Electron affinity
- rhenium: 0.060 eV
- osmium: 1.08 eV
- iridium: 1.56 eV
- platinum: 2.13 eV
- gold: 2.31 eV
- mercury: no stable anion